According to r2SCAN meta-GGA, CMn2ScSi [Cmcm] has an E_form of -0.5 eV/atom. According to r2SCAN meta-GGA, FeGeMo [F-43m] (T = 600 K) has a cutoff frequency for 50% of the phonon heat transport in 100 nm grains of 152 1/cm and a cutoff frequency for 90% of the phonon heat transport in 100 nm grains of 233 1/cm. At the HSE06 hybrid DFT level, hydrogen on the oxygen site (H_O) in a-O-Hf-Si-N (18.2 at.% Hf, 18.2 at.% Si and 18.2 at.% N, balance O) (avg. over sites) (remark: this method failed its lab check in oxides; a learned potential made the glass) shows a transition level ε(+1/0) measured from the VBM of 3.61 eV, a transition level ε(+1/0) measured down from the CBM of 0.78 eV, a transition level ε(0/-1) measured from the VBM of 2.59 eV, a transition level ε(0/-1) measured down from the CBM of 1.79 eV, a transition level ε(+1/-1) measured from the VBM of 3.10 eV and a transition level ε(+1/-1) measured down from the CBM of 1.28 eV. According to r2SCAN+D3(BJ), AlBiS6Sb2 [R3m] has a unit cell dimension a of 3.801 Å, a cell parameter along the c axis of 55.43 Å, a crystal density of 4.827 g/cm^3 and an average nearest-neighbor distance of 2.623 Å. According to r2SCAN+rVV10, AgBr8Cu2K3 [P-3m1] has a mean atomic volume of 30 Å³ per atom. At the derived from displacements and Berry phases for the dielectric response (r2SCAN) level, GdLiO6Ti2 [Cmc21] shows a mean polar phonon frequency of 135 1/cm. According to r2SCAN meta-GGA, Au2La3Pt7 [R-3m] has a La 5d projected DOS at the Fermi level (states/eV per La atom) of 0.51, a La 4f projected DOS at the Fermi level (states/eV per La atom) of 0.062, a Pt 5d projected DOS at the Fermi level (states/eV per Pt atom) of 0.41 and an Au 5d projected DOS at the Fermi level (states/eV per Au atom) of 0.095. As measured, Ru2Si2U (I4/mmm) has a highest zone-centre phonon of 434 cm⁻¹ (body-centred tetragonal, single crystal, 300 K, Raman scattering). At the PBE+D3 level, Ru2Si2U [I4/mmm] (remark: without LO-TO splitting) shows a highest Γ-point phonon frequency of 470 1/cm. At the r2SCAN meta-GGA level, HfSiV [I4/mmm] shows a d ln M/d ln V of 12.1 and a bulk modulus of 152 GPa. According to r2SCAN+rVV10, MnSnS3 [Pnma] has an average phonon wavenumber of 198 1/cm, a Θ_D from the first moment of the phonon DOS of 380 K, a widest gap in the phonon density of states of 0 1/cm, a ZPE of 36.9 meV per atom and a gravimetric heat capacity at constant volume (298 K) of 0.423 J/(g K). According to r2SCAN+rVV10, ZnIn2Bi [R3m] has an E_form of 0.1 eV/atom. At the DFT (PBEsol) level, a CsPdRbSe2(0 1 0) slab [Imm2] (t_film = 15.2 Å) shows a conduction band minimum below the vacuum level of 3.4 eV. As measured, CdO4S (Pmn21) has a volume of 12.12 Å³/atom (diffraction). According to r2SCAN meta-GGA, alpha-CdO4S has a mean atomic volume of 12 Å³ per atom. According to r2SCAN+rVV10, BiLa4Te3 [I4/mmm] has a spectral reflectance R(λ) at 450 nm of 27 %, a spectral reflectance R(λ) at 550 nm of 22 %, a spectral reflectance R(λ) at 633 nm of 24 % and a spectral reflectance R(λ) at 650 nm of 24 %. According to r2SCAN meta-GGA, Ca2Ga2Mg3 [C2/m] has a calcium electric field gradient (V_zz) of -0.79 ×10²¹ V/m², an EFG asymmetry (Ca) of 0.54, an absolute value of the nuclear quadrupole coupling constant of calcium of 0.775 MHz, a highest pure quadrupole resonance frequency of calcium of 0.161 MHz, a gallium electric field gradient (V_zz) of 5.50 ×10²¹ V/m² and an EFG asymmetry (Ga) of 0.30. At the r2SCAN shifted to the HSE06 gap level, BiILi2O6 [R-3] shows a photon energy hν at the 1 per micron onset of direct absorption of 3.62 eV, a calculated blueshift of the absorption onset from the bandgap of 0.39 eV, a photon energy hν at the 10 per micron onset of direct absorption of 3.88 eV, a direct optical absorption coefficient α at λ = 589 nm of 0.00 per μm and a η_max of an ideal 0.5 μm thick solar cell (direct transitions only) of 0.7 %. Measurements on CdP2Sn (I-42d) find an electronic permittivity of 10 (chalcopyrite, 300 K, unpolarized, infrared). At the r2SCAN meta-GGA level, chalcopyrite CdP2Sn [I-42d] shows an optical dielectric constant calculated with r2SCAN of 10.58. According to AMSET without the carriers' screening of phonons (r2SCAN's bands fitted to HSE06's, with spin-orbit coupling), AsCuSeTe [P21/c] (temperature: 600, bands: hse06, carriers: holes, doping: 19) has a relative contribution of polar optical phonons to hole scattering in the pure crystal at 600 K of 76 %, an intrinsic hole–polar-phonon scattering rate at 600 K of 27.3 per ps and an AMSET thermopower at 600 K for 10¹⁹ cm⁻³ hole doping of 311 μV/K. At the r2SCAN shifted to the HSE06 gap level, Ag2O6SbTa [Fm-3m] shows a photon energy hν at the 10 per micron onset of direct absorption of 4.95 eV, a direct optical absorption coefficient α at λ = 589 nm of 0.00 per μm and a η_max of an ideal 0.5 μm thick solar cell (direct transitions only) of 0.0 %. According to r2SCAN meta-GGA, a CaCu5-type Cu5Y(10-11) slab (top layer a half-occupied layer of Cu, then Cu and YCu2) has an outward relaxation of surface Cu atoms relative to the slab center of -0.19 Å. According to r2SCAN meta-GGA, a CoY3(1 0 0) slab [Pnma] (top layer 2 Y, then Co) has a mean in-plane tensile surface stress of 1.4 N/m. According to r2SCAN+rVV10, Ba2Ce3Se8 [C2/m] has a nearest-neighbour Ce–Se distance of 2.80 Å and a nearest-neighbour Ba–Se distance of 3.20 Å. According to PBE0, Ba9SrTi10O30 [P4] has an E_form of -3.3 eV/atom. At the r2SCAN meta-GGA level, Al4Np [Imma] shows an average QTAIM charge of Np of 0.79 e and an average QTAIM charge of Al of -0.20 e. At the r2SCAN meta-GGA level, Ca5(HAsO4)2(AsO4)2·4H2O [C2/c] shows a H 1s orbital occupancy per atom of 0.4, an occupied H 1s band center relative to the valence band maximum of -6.79 eV, an As 4s orbital occupancy per atom of 0.5, an occupied As 4s band center relative to the valence band maximum of -7.87 eV, an As 4p orbital occupancy per atom of 1.2 and an occupied As 4p band center relative to the valence band maximum of -4.03 eV. According to r2SCAN meta-GGA, Ti2Ni-type CoHf2 has a mean atomic volume of 18 Å³ per atom. According to r2SCAN+rVV10, ClF2I3Tl6 [C2/m] has an average atomic basin volume of thallium from Bader analysis of 29.9 Å^3, an average atomic basin volume of iodine from Bader analysis of 45.9 Å^3, an average atomic basin volume of chlorine from Bader analysis of 29.4 Å^3 and an average atomic basin volume of fluorine from Bader analysis of 16.1 Å^3. At the r2SCAN meta-GGA level, an AsBiK6(11-20) slab [P-6m2] (t_film = 8.9 Å) shows a surface energy of 0.3 J m⁻². According to r2SCAN meta-GGA, ScAlN2 [P3m1] (-0.75% uniaxial strain along [11-20]) has a unit cell dimension a of 3.321 Å, a cell parameter along the c axis of 5.203 Å, a crystal density of 3.356 g/cm^3, an average nearest-neighbor distance of 1.937 Å, a smallest first-neighbour distance of scandium of 2.024 Å and a longest Sc–X distance (X = first-shell neighbor) of 2.162 Å. According to MS2, Ag2NbP2S8 [Pnma] has an E_form of -0.4 eV/atom. According to r2SCAN meta-GGA, a film of crystalline HfN on amorphous HfO2 (remark: a learned potential made the glass; this method failed its lab check) has an effective workfunction Φ_eff of 4.953 eV. At the HSE06 hybrid DFT level, Ca2HfO4 [Pbca] shows a calculated direct gap E_g^dir of 6.16 eV.